DFT results

Ba3GdRe2O9 (space group P63/mmc)
functional: DFT (r2SCAN)
vibrational entropy (50 K): 45 J/(mol K)
vibrational entropy (100 K): 136 J/(mol K)
vibrational entropy (200 K): 291 J/(mol K)
vibrational entropy (298 K): 410 J/(mol K)
vibrational entropy (600 K): 646 J/(mol K)
vibrational entropy (1000 K): 831 J/(mol K)

CdGa2SnAs4 (space group I-42m)
functional: r2SCAN+rVV10
vibrational entropy (50 K): 40.0 J/(mol K)
vibrational entropy (100 K): 106.4 J/(mol K)
vibrational entropy (200 K): 213.6 J/(mol K)
vibrational entropy (298 K): 287.2 J/(mol K)
vibrational entropy (600 K): 421.6 J/(mol K)
vibrational entropy (1000 K): 523.2 J/(mol K)

BaSr2As4 (space group Fdd2)
functional: r2SCAN+rVV10
vibrational entropy (50 K): 42.7 J/(mol K)
vibrational entropy (100 K): 117.6 J/(mol K)
vibrational entropy (200 K): 222.6 J/(mol K)
vibrational entropy (298 K): 288.4 J/(mol K)
vibrational entropy (600 K): 408.8 J/(mol K)
vibrational entropy (1000 K): 497.7 J/(mol K)

BaCaAgBi (space group F-43m)
functional: r2SCAN+rVV10
vibrational entropy (50 K): 49.6 J/(mol K)
vibrational entropy (100 K): 103.6 J/(mol K)
vibrational entropy (200 K): 168.4 J/(mol K)
vibrational entropy (298 K): 207.2 J/(mol K)
vibrational entropy (600 K): 276.4 J/(mol K)
vibrational entropy (1000 K): 327.2 J/(mol K)

TaVO5 (space group P2_1/c)
functional: DFT (r2SCAN)
vibrational entropy (50 K): 12.6 J/(mol K)
vibrational entropy (100 K): 40.6 J/(mol K)
vibrational entropy (200 K): 97.3 J/(mol K)
vibrational entropy (298 K): 144.2 J/(mol K)
vibrational entropy (600 K): 246.4 J/(mol K)
vibrational entropy (1000 K): 329.7 J/(mol K)

Ba2V2O7 (space group P-1)
functional: DFT (r2SCAN)
vibrational entropy (50 K): 31 J/(mol K)
vibrational entropy (100 K): 88 J/(mol K)
vibrational entropy (200 K): 186 J/(mol K)
vibrational entropy (298 K): 263 J/(mol K)
vibrational entropy (600 K): 427 J/(mol K)
vibrational entropy (1000 K): 559 J/(mol K)

rhombohedral YOCl
functional: r2SCAN+rVV10
vibrational entropy (50 K): 4.5 J/(mol K)
vibrational entropy (100 K): 18.6 J/(mol K)
vibrational entropy (200 K): 48.6 J/(mol K)
vibrational entropy (298 K): 72.6 J/(mol K)
vibrational entropy (600 K): 120.3 J/(mol K)
vibrational entropy (1000 K): 157.8 J/(mol K)

Sr3(BO3)P (space group P6_3/mmc)
functional: DFT (r2SCAN)
vibrational entropy (50 K): 17.6 J/(mol K)
vibrational entropy (100 K): 62.4 J/(mol K)
vibrational entropy (200 K): 142.4 J/(mol K)
vibrational entropy (298 K): 200.8 J/(mol K)
vibrational entropy (600 K): 319.2 J/(mol K)
vibrational entropy (1000 K): 415.2 J/(mol K)

AgMnCrS4 (space group Imma)
functional: DFT (r2SCAN)
vibrational entropy (50 K): 16.8 J/(mol K)
vibrational entropy (100 K): 54.6 J/(mol K)
vibrational entropy (200 K): 132.3 J/(mol K)
vibrational entropy (298 K): 191.8 J/(mol K)
vibrational entropy (600 K): 306.6 J/(mol K)
vibrational entropy (1000 K): 394.1 J/(mol K)

Ba(SCN)Cl·H2O (space group Pnma)
functional: r2SCAN+rVV10
vibrational entropy (50 K): 24.8 J/(mol K)
vibrational entropy (100 K): 71.2 J/(mol K)
vibrational entropy (200 K): 145.6 J/(mol K)
vibrational entropy (298 K): 199.2 J/(mol K)
vibrational entropy (600 K): 306.4 J/(mol K)
vibrational entropy (1000 K): 392.8 J/(mol K)

LiBaBS3 (space group P21/c)
functional: DFT (r2SCAN)
vibrational entropy (50 K): 21.6 J/(mol K)
vibrational entropy (100 K): 60.6 J/(mol K)
vibrational entropy (200 K): 124.2 J/(mol K)
vibrational entropy (298 K): 171.0 J/(mol K)
vibrational entropy (600 K): 264.6 J/(mol K)
vibrational entropy (1000 K): 338.4 J/(mol K)

NiSiO3 (space group C2/c)
functional: r2SCAN+U
vibrational entropy (50 K): 3.5 J/(mol K)
vibrational entropy (100 K): 16.0 J/(mol K)
vibrational entropy (200 K): 47.5 J/(mol K)
vibrational entropy (298 K): 77.0 J/(mol K)
vibrational entropy (600 K): 145.0 J/(mol K)
vibrational entropy (1000 K): 203.5 J/(mol K)

alpha-quartz-type FePO4 (space group P3_121)
functional: r2SCAN+U
vibrational entropy (50 K): 13.8 J/(mol K)
vibrational entropy (100 K): 35.4 J/(mol K)
vibrational entropy (200 K): 76.2 J/(mol K)
vibrational entropy (298 K): 111.0 J/(mol K)
vibrational entropy (600 K): 190.8 J/(mol K)
vibrational entropy (1000 K): 260.4 J/(mol K)
experimental value: standard entropy 122.2 J/(mol K) (298.15 K, PPMS calorimetry)

BaAl2GeS6 (space group P1)
functional: DFT (r2SCAN)
vibrational entropy (50 K): 37 J/(mol K)
vibrational entropy (100 K): 100 J/(mol K)
vibrational entropy (200 K): 207 J/(mol K)
vibrational entropy (298 K): 288 J/(mol K)
vibrational entropy (600 K): 450 J/(mol K)
vibrational entropy (1000 K): 574 J/(mol K)

Al2SbAs (space group P-4m2)
functional: r2SCAN+rVV10
vibrational entropy (50 K): 13.6 J/(mol K)
vibrational entropy (100 K): 39.2 J/(mol K)
vibrational entropy (200 K): 84.4 J/(mol K)
vibrational entropy (298 K): 118.4 J/(mol K)
vibrational entropy (600 K): 184.0 J/(mol K)
vibrational entropy (1000 K): 234.0 J/(mol K)

Y6Pt13Ga4 (space group Im-3m)
functional: DFT (r2SCAN)
vibrational entropy (50 K): 131 J/(mol K)
vibrational entropy (100 K): 373 J/(mol K)
vibrational entropy (200 K): 713 J/(mol K)
vibrational entropy (298 K): 929 J/(mol K)
vibrational entropy (600 K): 1322 J/(mol K)
vibrational entropy (1000 K): 1615 J/(mol K)